Calculated properties

* orthorhombic Mo₃Ti₃B₄ [Amm2]: r2SCAN calculated band gap 0.0 eV
* orthorhombic ordered YAs₀.₂P₀.₈ [Immm]: r2SCAN worst-axis ρ0λ 105 ×10⁻¹⁶ Ω m²
* arsenopyrite-type RhSb₂, conduction-band electrons: r²SCAN+SOC (remark: The undoped crystal's own electrons and holes change the coefficient by 10 μV/K or more up to 10¹⁹ per cm³ at 300 K, up to 10²⁰ at 600 K and up to 10²⁰ at 900 K, and the second set's often at heavier doping and lower temperature too. Those values hang on the gap, and on giving electrons and holes the same relaxation time. HSE06 gives these bands a gap of 0.14 eV) Seebeck coefficient at room temperature and a carrier concentration of 1e+18 cm⁻³ -36 μV K⁻¹, Seebeck coefficient at room temperature and a carrier concentration of 1e+19 cm⁻³ -226 μV K⁻¹, Seebeck coefficient at room temperature and a carrier concentration of 1e+20 cm⁻³ -173 μV K⁻¹, Seebeck coefficient at room temperature and a carrier concentration of 1e+21 cm⁻³ -76 μV K⁻¹
* tetragonal HfO₂(101)/Mg₃Nb₆O₁₁(101̄0) interface: r²SCAN+rVV10 interface separation energy 2.37 J/m2, minimum interfacial distance 1.97 Å, dipole-induced potential shift at the interface 0.147 eV
* alpha-TeO₂ [P4₁2₁2], -1.2% [100] uniaxial strain: r2SCAN softest optical mode frequency at q = 0 (negative if unstable) 57.28 cm-1, average electronic part of the relative permittivity 5.007, orientationally averaged refractive index in the long-wavelength limit 2.238 [experiment: unstrained TeO2 (P41212): refractive index 2.27 (at 633 nm); unstrained TeO2 (alpha, tetragonal paratellurite, P41212): electronic permittivity 5.38 (single crystal, along c, 300 K, FT-IR reflectance)]
* In2GaAlP4 [P3m1], at 2 GPa: HSE06 calculated band gap 1.6 eV [experiment: Al0.25Ga0.25In0.5P (alloy, F-43m) at ambient pressure: band gap 2.25 eV (disordered alloy, at direct-indirect crossover composition)]
* triclinic NbAlF₈ [P1̄]: optB86b-vdW formation energy from the elements -3.4 eV atom⁻¹
* monoclinic CoY₂Ge₃ [Cm]: r2SCAN Co–Ge nearest-neighbor distance 2.30 Å, Y–Ge nearest-neighbor distance 2.89 Å
* Fe-1212 (FeCu₂YSr₂O₇) [Ima2]: r²SCAN+U (remark: without LO-TO splitting) ω_max(Γ) 658 cm-1
* orthorhombic Al₂ZnSc [Ama2]: r2SCAN width of the photon-energy range with hyperbolic dispersion 0.00 eV, mean interband ε″ (800–2500 nm) 36
* orthorhombic GaScYGe [Amm2]: r2SCAN mean atoms-in-molecules (AIM) charge on Y 1.54 e, mean atoms-in-molecules (AIM) charge on Sc 1.48 e, mean atoms-in-molecules (AIM) charge on Ga -1.33 e, mean atoms-in-molecules (AIM) charge on Ge -1.69 e
* tetragonal Cu₃AsSe₄ [I4̄2m], +4.5% [110]/[001] shear strain: PBEsol softest optical mode frequency at q = 0 (negative if unstable) 61.26 cm-1
* cubic Pt₆WMg [Fm3̄m]: r2SCAN CIE L* 84, a* 0.00, CIELAB yellow-blue coordinate b* -2, C* 2
* tetragonal Cu₂SrSiS₄ [I4̄2m]: r²SCAN+D3(BJ)-ATM formation energy from the elements -1.1 eV atom⁻¹
* shandite-type Ni3Sn2S2 [R-3m]: r2SCAN λ at the reflectance dip 480 nm, reflectance at the dip 42 %
* Sr6PN2I3 [C2/m]: r²SCAN+rVV10 energy offset between the first and second valence bands 0.00 eV
* hexagonal Ga₃AgCa₃Ge₂ [P6̄2m]: r2SCAN mean interband ε″ (800–2500 nm) 25
* monoclinic RhSr₄Sb [C2/c]: r2SCAN electric field gradient Vzz at Rh -6.92 ×10²¹ V/m², Rh quadrupolar asymmetry parameter ηQ 0.86
* monoclinic SnMgNd₂O₆ [P2₁/c], calculated at 300 K: r2SCAN cubic anharmonicity of the forces at classical thermal amplitudes as a percentage of the harmonic term 15, percentage contribution of four-phonon processes to the scattering of heat-carrying phonons 7, 100 × κC/(κP + κC) 7
* tetragonal BaHI [P4/nmm], conduction-band electrons: HSE06+SOC max. power factor/τ (Seebeck magnitude ≥ 100 μV/K, T = 900 K) 16 ×10¹⁰ W/(m K² s)
* rhombohedral Ni₂CoSc₄ [R3̄m]: r²SCAN+SOC orbital moment of Ni for a-axis magnetisation 0.004 Bohr magnetons
* orthorhombic Al₄Co₄TaTi₃ [Pmm2], (001) biaxial strain, ε = -0.5%: r2SCAN volume 14 Å³ per atom
* tetragonal NbTaO₅ [P4/nmm]: r2SCAN Voigt–Reuss–Hill shear modulus 48.43 GPa, E_VRH 127.9 GPa, elastic modulus C11 212.9 GPa, elastic modulus C12 106.4 GPa, elastic modulus C13 73.97 GPa
* tetragonal Ga₄Au₃K [P4/mmm]: r2SCAN magnetization M 0.0 μB/atom